Computed values

As3SI7 (space group Cm, No. 8); r2SCAN+rVV10; field gradient Vzz (S): -10.2 ×10²¹ V/m²; field gradient's asymmetry (S): 0.66; quadrupole coupling size (S): 17.1 MHz; highest NQR line (S): 9.14 MHz
beta-USi2 (space group P6/mmm, No. 191), under biaxial strain of +3% in the (10-10) plane; DFT-HSE06; volume: 19 Å³/atom; vs experiment: unstrained USi2 (P6/mmm): volume 20.08 Å³/atom (diffraction)
Cd3Zn4Se7 (space group R3m, No. 160), under biaxial strain of +2% in the (0001) plane; DFT-HSE06; lattice constant a: 4.239 Å; lattice constant c: 70.88 Å; density: 5.201 g/cm³; mean distance to the nearest neighbour: 2.527 Å; shortest distance from Cd to its first shell of neighbours: 2.630 Å; longest distance from Cd to its first shell of neighbours: 2.655 Å
FePt8, thin film exposing the (100) face, thickness ≈ 8 Å, indexed as {110} in the underlying cubic cell, Pd substituted for the outermost Pt; DFT-HSE06; calculated band gap: 0.0 eV
GaIrO4 (space group I41md, No. 109); DFT-r2SCAN; largest atomic moment: 0.54 μB; magnetisation: 0.00 T; size of the spin polarisation at Fermi level: 0.00 %; lead of parallel spins over the best other order: -22 meV per magnetic atom
La2Y3LuO9 (space group P3m1, No. 156); HSE06+BSE; refractive index at 589 nm with excitons: 2.146
HfCr2SiC4 (space group P3m1, No. 156); DFT-HSE06; density of states within about 0.2 eV of the Fermi level: 0.152 states/eV per atom
Ti6CP2 (space group C2/m, No. 12); DFT-r2SCAN (remark: metallic, and in good metals electrons carry most of the heat); bulk over shear modulus: 1.63; longitudinal sound speed: 7.95 km/s; transverse sound speed: 4.62 km/s; mean sound speed: 5.12 km/s; Debye temperature: 632 K; minimum lattice thermal conductivity: 1.6 W/(m K)
HfRuSi (space group P-62m); DFT-r2SCAN; mean interband ε2 from 800 to 2500 nm: 19
TaMn2S6 (space group C2/m, No. 12), spin-polarized, FM; rev-vdW-DF2; formation energy: -0.9 eV/atom
AgSn4(PO4)6 (space group P-1, No. 2); DFT-r2SCAN; electrons per atom (filled shells, P 3p): 1.0; band centre from the valence band top (filled shells, P 3p): -5.03 eV; electrons per atom (filled shells, O 2p): 5.0; band centre from the valence band top (filled shells, O 2p): -2.74 eV
tetragonal Sr2TiO4(110)/rhombohedral Ba2BiSbO6(10-14), lattice match 2; r2SCAN+rVV10; work of separation: 1.31 J/m²; shortest distance across: 1.93 Å; interface dipole: -0.391 eV